With r²SCAN, we obtain for Sr2Pd4SnAs3 in P-4m2 an interband part of Im ε(ω) at a photon energy of 0.5 eV of 66, an interband part of Im ε(ω) at a photon energy of 0.75 eV of 41, an interband part of Im ε(ω) at a photon energy of 1 eV of 25, an interband part of Im ε(ω) at a photon energy of 1.25 eV of 23, an interband part of Im ε(ω) at a photon energy of 1.5 eV of 14 and an interband part of Im ε(ω) at a photon energy of 2 eV of 8.1.

Calculations on NiTa4Ge in #124 with r²SCAN yield a Ge 4p PDOS per atom integrated over occupied states of 3.0 and a mean energy of the filled germanium 4p states measured from the Fermi level of -4.41 eV.

Calculations on C16H20S2 in #20 with r2SCAN+rVV10 yield a ΔEf of -0.05 eV per atom.

Calculations on ZrCu2Na2S4 in #12 with r²SCAN yield an electron mass parallel to the b-axis of 0.31 m₀, an effective mass mn* for electrons 4° away from the c axis of 0.45 m₀ and an electron effective mass at 4° from the normal to the bc plane of 2.6 m₀.

With r2SCAN+rVV10, we obtain for BiTeI in P3m1 (at 600 K) a lattice contribution to the thermal conductivity along a within one grain of size 100 nm of 1.2 W/m-K, an intragrain lattice thermal conductivity along b for a grain size of 100 nm of 1.2 W/m-K and a lattice contribution to the thermal conductivity along c within one grain of size 100 nm of 0.26 W/m-K.

With r2SCAN+rVV10, we obtain for C28H34Cl4Cu2N4O2 in P1 an E_hull of 190 meV/atom, an E_coh of 4.70 eV per atom and a crystal density of 1.71 g/cm³.

With r²SCAN, we obtain for K3BS3O12 in #73 an E_hull of 0.0 meV/atom, an E_coh of 4.63 eV per atom and a crystal density of 2.44 g/cm³.

With r²SCAN, we obtain for EuKP4O12 in #14 a mean atomic volume of 13.6 Å³/atom. In the lab, it shows a volume of 13.45 Å³/atom (296 K, diffraction).

With HSE06 + SOC, we obtain for n-type carriers in NbCu3Te3S in #160 a thermopower at 900 K for a doping level of 1e+18 cm⁻³ of -733 μV/K, a thermopower at 900 K for a doping level of 1e+19 cm⁻³ of -538 μV/K, a thermopower at 900 K for a doping level of 1e+20 cm⁻³ of -340 μV/K and a thermopower at 900 K for a doping level of 1e+21 cm⁻³ of -150 μV/K.

With r²SCAN, we obtain for MgCrRh4Ga2 in P4/mmm a dNN(Cr–Rh) of 2.59 angstrom, a dNN(Rh–Ga) of 2.59 angstrom and a dNN(Mg–Rh) of 2.63 angstrom.

Calculations on Mg7SiN6 in #72 with DD-RSH-CAM yield a theoretical excess of the smallest direct bandgap over the fundamental bandgap at the DD-RSH-CAM level of 0.18 eV.

Calculations on PbTl4I6 in #55 with r2SCAN+rVV10 yield a dNN(Pb–I) of 3.19 angstrom and a dNN(Tl–I) of 3.38 angstrom.

With r²SCAN, we obtain for Al2NP in P3m1 (+1.6% biaxial strain in the (11-20) plane, other dimensions held) a lowest zone-centre optic mode frequency (negative when imaginary) of 162.1 cm⁻¹.

With r²SCAN, we obtain for Ag3Ga in #187 (remark: doubtful) a mean Fermi speed of 11.39 10⁵ m/s.

With r²SCAN, we obtain for Mn4Sb3 in C2/m a magnetic polarization J of 0.31 T and a Fermi-level spin polarization of -16 %.

With r²SCAN, we obtain for BaCeP2O8 in #15 a principal component of the electric field gradient at the barium site of -9.13 ×10²¹ V/m², a barium electric field gradient (EFG) asymmetry parameter of 0.38, an absolute value of eQV_zz/h at the barium nucleus of 52.1 MHz, a maximum barium nuclear quadrupole resonance (NQR) frequency of 26.7 MHz, a principal component of the electric field gradient at the cerium site of 12.8 ×10²¹ V/m² and a cerium electric field gradient (EFG) asymmetry parameter of 0.06.

Calculations on Sc2SiAl in #51 with BEEF-vdW yield a ΔEf of -0.49 eV per atom.

With r²SCAN, we obtain for Ga3IrY2 in #194 an Y 4d partial density of states at the Fermi level per eV per Y atom of 0.36, an Ir 5d partial density of states at the Fermi level per eV per Ir atom of 0.23, a Ga 4s partial density of states at the Fermi level per eV per Ga atom of 0.015 and a Ga 4p partial density of states at the Fermi level per eV per Ga atom of 0.10.

With GGA-PBEsol, we obtain for AuLaO in #129 a lowest zone-centre optic mode frequency (negative when imaginary) of 46.36 cm⁻¹.

Calculations on Zn2Mg2S2SeTe in #6 with GGA-PBEsol yield an orientationally averaged electronic relative permittivity εr,∞ of 5.824 and a directionally averaged long-wavelength refractive index of 2.413.

With r2SCAN+rVV10, we obtain for Cs2GeI2Cl4 in #139 a Cs 5p PDOS per atom integrated over occupied states of 6.0, a normalized first moment of the occupied Cs 5p projected density of states about the VBM of -6.97 eV, a Ge 4s PDOS per atom integrated over occupied states of 1.2, a normalized first moment of the occupied Ge 4s projected density of states about the VBM of -9.27 eV, a Ge 4p PDOS per atom integrated over occupied states of 2.1 and an I 5p PDOS per atom integrated over occupied states of 5.3.

With HSE, we obtain for AlPtZrLi in #216 a theoretical bandgap of 1.80 eV.

With r²SCAN, we obtain for Rb2MoOCl5 in I4mm (on the lattice of Cs2MoOCl5) a net spin moment of 0.11 Bohr magnetons per atom.

Calculations on NiCoTi2 in #123 with r²SCAN yield a color coordinate L* of 72, a CIELAB a* of -1, a CIE b* of -9 and a CIELAB chroma of 9.

Calculations on Ti3NbCu2 in P4/mmm (+1.2% biaxial strain in the (100) plane) with OFR2 yield a near-Fermi-level density of states (DOS, window half-width ≈ 0.2 eV) of 1.477 states/eV per atom.

With HSE06 + SOC, we obtain for Sr2GeTe2S2 in #11 a 600 K conductivity-to-relaxation-time ratio (undoped) of 0.00027 ×10¹⁸ per Ω m s and a 900 K conductivity-to-relaxation-time ratio (undoped) of 0.012 ×10¹⁸ per Ω m s.

Calculations on CaCrB3O7 in Cmme (at 300 K) with r2SCAN+U yield a lattice thermal conductivity (kL) of 10 W/m-K, a kL (no isotope scattering) of 10 W/m-K, a lattice thermal conductivity κL for 100 nm grains of 7.0 W/m-K, a lattice component of thermal diffusivity of 3.9 mm²/s, an isochoric heat capacity per unit volume of 2.66 MJ/(m³ K) and a heat-capacity-weighted anharmonic phonon linewidth as a percentage of frequency of 1.3.

With r2SCAN+rVV10 with HSE06 band edges, we obtain for O on Sb's site in CdGaSbS in R3m (in the growth that favours it most) a formation energy at the VBM for charge state +1 of 1.79 eV, a formation energy at the VBM for charge state 0 of 2.66 eV and a formation energy at the VBM for charge state -1 of 3.29 eV.

With MACE-MPA-0 (machine-learned potential), we obtain for LuCsCl2Br2 in #160 a ΔEf of -2.05 eV per atom.

Calculations on V6HfLi2N9 in #193 with r²SCAN yield a mean atomic volume of 8.8 Å³/atom.

With HSE, we obtain for F on O's site next to Ti on Hf's site in HfSiO4 in I41/amd (remark: the host may rearrange around F_O(-1)) a binding energy of the complex (F_O (q = -1) + Ti_Hf (q = -2) ⇌ (F_O–Ti_Hf) (q = -3), energy released on pairing) of -0.93 eV.

Calculations on Se vacancy in Mg2HgSe3 in Cc (site 4a at 0.37 0.09 0.12) with r2SCAN+rVV10 with HSE06 band edges yield a (0/2+) level relative to the valence band maximum of 1.06 eV, a (0/2+) level's depth below the conduction band minimum of 1.14 eV, a (2-/0) level relative to the valence band maximum of 2.00 eV and a (2-/0) level's depth below the conduction band minimum of 0.20 eV.